Formula; Symmetry; System; Theory; Remark; Result; observed
RbTlPbF6; No. 149; -; r²SCAN shifted to the HSE06 gap; -; "energy at which direct absorption first reaches 1 per micrometre 4.67 eV; calculated blueshift of the absorption onset from the bandgap 0.02 eV; energy at which direct absorption first reaches 10 per micrometre 4.67 eV; α_direct at λ = 589 nm 0.00 per μm; ideal solar cell efficiency η (thickness L = 0.5 μm, direct absorption) 0.0 %"; -
NaHoNiWO6; P21; -; r²SCAN+U; -; "average Na Bader charge 0.89 e; average Ho Bader charge 2.22 e; average Ni Bader charge 1.38 e; average W Bader charge 3.16 e; average O Bader charge -1.27 e"; -
BaIn2ZrF8; No. 10; -; r2SCAN meta-GGA; -; "n(Ba 5p) per atom summed over filled states 5.9; occupied Ba 5p band center relative to the valence band maximum -11.60 eV; n(In 5s) per atom summed over filled states 1.8; occupied In 5s band center relative to the valence band maximum -1.60 eV; n(In 5p) per atom summed over filled states 0.4; occupied In 5p band center relative to the valence band maximum -4.20 eV"; -
NbOI3; No. 5; evaluated at temperature T = 300 K; r²SCAN+rVV10; -; "median free path ℓ of the phonons that carry heat 9.7 nm; κ-weighted median phonon speed 2.4 km s⁻¹; median relaxation time of heat-carrying phonons 5.3 ps"; -
Ti2RhPd5; No. 55; -; r2SCAN meta-GGA; -; "CIELAB lightness 85; colour parameter a* 0.00; CIELAB b* (+ yellow, − blue) 3; colour coordinate C* (CIELAB) 4"; -
Mg5Ga2; No. 72; (0 1 0) facet, top layer Mg, then Ga; r2SCAN meta-GGA; -; perpendicular relaxation of the outermost magnesium atoms away from the slab's central plane -0.20 Å; -
amorphous HfO2; -; Cr on Hf's site; HSE06 hybrid DFT; "this method missed its lab check; a learned potential made the glass"; "standard deviation over sites of the vertical charge transition level above the VBM, charge +2 to +1 0.67 eV; standard deviation over sites of the vertical charge transition level above the VBM, charge +1 to 0 0.36 eV; standard deviation over sites of the vertical charge transition level above the VBM, charge 0 to -1 0.70 eV; standard deviation over sites of the vertical charge transition level above the VBM, charge -1 to 0 0.17 eV; standard deviation over sites of the vertical charge transition level above the VBM, charge -1 to -2 0.36 eV; standard deviation over sites of the vertical charge transition level above the VBM, charge -2 to -1 0.35 eV"; -
B1 HoN(100)/trigonal ZrSe2(0001); -; -; r²SCAN+rVV10; -; "work of separation (WoS) 0.81 J/m2; d_min (film–substrate) 3.01 Å; interface dipole potential step ΔV -1.93 eV"; -
PbFe3(P2O7)2; No. 14; -; r²SCAN+U; -; "energy above the hull (EAH) 0.0 meV atom⁻¹; ρ_calc 4.56 g/cc; spin-orbit-corrected formation energy per atom -2.229 eV atom⁻¹"; -
a-Al0.88Si0.12O0.624N0.624; -; -; r²SCAN+rVV10; a learned potential made the glass; "mean Born effective charge of aluminum 2.69 e; mean Born effective charge of nitrogen -2.34 e; mean Born effective charge of oxygen -2.03 e; mean Born effective charge of silicon 3.00 e"; -
Fr3LiIrO4; No. 15; -; r2SCAN meta-GGA; -; "Vzz at the Li nucleus -0.179 ×10²¹ V/m²; electric field gradient asymmetry η at the lithium nucleus 0.05; magnitude of CQ(Li) 0.173 MHz; highest pure quadrupole resonance frequency of lithium 0.087 MHz"; -
Hf4CoPt; No. 97; -; r2SCAN meta-GGA; -; density of states at the Fermi level 0.75 per eV per atom; -
Y3RhC4; Immm; -; r2SCAN meta-GGA; -; "ħω_p 3.35 eV; root-mean-square Fermi velocity 3.76 ×10⁵ m/s; bulk resistivity × electron mean free path 17.8 ×10⁻¹⁶ Ω m²; ħω_p,min 1.67 eV; largest intraband plasma frequency 3.97 eV; resistivity × MFP along the best axis 11.7 ×10⁻¹⁶ Ω m²"; -
HoRh6Ge4; No. 187; -; r2SCAN meta-GGA; 4f moments left out; magnetic moment 0.00 μ_B/atom; saturation moment per atom 0.9182 μB (in a saturating field, 0.4 K, magnetisation along the easy c axis)
ordered Rb0.5K0.5P3; No. 125; -; r2SCAN meta-GGA; doubtful; hole effective mass (harmonic mean over directions) 0.593 m_e; -
TlInW2O8; C2/c; -; r2SCAN meta-GGA; -; "Vzz at the Tl nucleus 2.63 ×10²¹ V/m²; electric field gradient asymmetry η at the thallium nucleus 0.82; Vzz at the In nucleus 7.71 ×10²¹ V/m²; electric field gradient asymmetry η at the indium nucleus 0.25; magnitude of CQ(In) 144 MHz; highest pure quadrupole resonance frequency of indium 23.9 MHz"; -
SrRhSn5; No. 123; -; r2SCAN meta-GGA; -; "G 31.3 GPa; Young's modulus E 80.7 GPa; Poisson's ratio (μ) 0.29; ρ_calc 7.39 g/cc; B 63.8 GPa; universal anisotropic index 0.05"; -
ordered Hf0.75Zr0.25; No. 44; -; r2SCAN meta-GGA; -; "G 56.6 GPa; Young's modulus E 144 GPa; Poisson's ratio (μ) 0.27; ρ_calc 11.5 g/cc; B 107 GPa; universal anisotropic index 0.02"; -
MnNiSi; No. 62; -; r2SCAN meta-GGA; -; formation energy -0.53 eV atom⁻¹; -
SrSc2S4; Pnma; -; r2SCAN meta-GGA; -; "Vzz at the Sr nucleus 1.37 ×10²¹ V/m²; electric field gradient asymmetry η at the strontium nucleus 0.26; magnitude of CQ(Sr) 10.1 MHz; highest pure quadrupole resonance frequency of strontium 1.67 MHz"; -
VPd3Pt4; C2/m; -; r2SCAN meta-GGA; -; "ħω_p 3.36 eV; root-mean-square Fermi velocity 2.80 ×10⁵ m/s; bulk resistivity × electron mean free path 13.6 ×10⁻¹⁶ Ω m²; ħω_p,min 3.08 eV; largest intraband plasma frequency 3.50 eV; resistivity × MFP along the best axis 12.6 ×10⁻¹⁶ Ω m²"; -
RaNb5O8; No. 83; -; r2SCAN meta-GGA; -; "absorptive part of the interband relative permittivity at 3 eV 6.6; absorptive part of the interband relative permittivity at 5 eV 8.6"; -
Ca3Co8B6; No. 69; -; r2SCAN meta-GGA; -; compression modulus 179 GPa; -
Zr3Fe5Al; No. 12; -; r2SCAN meta-GGA; -; mean energy for a set of vacant lattice sites 2.75 eV; -